Values from experiment

## Ce3B2Cl3O6 (P63/m, 28 atoms per cell, diffraction)
Experimental results
volume of the unit cell: 426 Å³

## LaOF (rhombohedral, R-3m, Z = 6, hexagonal axes)
Experimental results
volume of the unit cell: 287 Å³

## Pr3InN (Pm-3m, Z = 1, diffraction)
Experimental results
volume of the unit cell: 126 Å³

## MgPb2TeO6 (cubic, Fm-3m, Z = 4)
Experimental results
volume of the unit cell: 510 Å³

## C7H5ClO2 (P21, 30 atoms per cell, 298 K, diffraction)
Experimental results
volume of the unit cell: 333 Å³

## PtS2 (P-3m1, Z = 1, diffraction)
Experimental results
volume of the unit cell: 55 Å³

## Be3Al2Si6O18 (beryl, P6/mcc, Z = 2)
Experimental results
volume of the unit cell: 676 Å³

## EuFeO3 (Pnma, 20 atoms per cell, 295 K, powder XRD)
Experimental results
volume of the unit cell: 231 Å³

## Tm2Fe3Si5 (Sc2Fe3Si5 type, P4/mnc, Z = 4)
Experimental results
volume of the unit cell: 581 Å³

## Ba3In2P6H6O18 (R-3, hexagonal axes, 210 atoms per cell, 293 K, diffraction)
Experimental results
volume of the unit cell: 2930 Å³

## Hg2Br2 (tetragonal, I4/mmm, 8 atoms per cell)
Experimental results
volume of the unit cell: 242 Å³

## SrTiO3 (cubic, Pm-3m, 5 atoms per cell)
Experimental results
volume of the unit cell: 60 Å³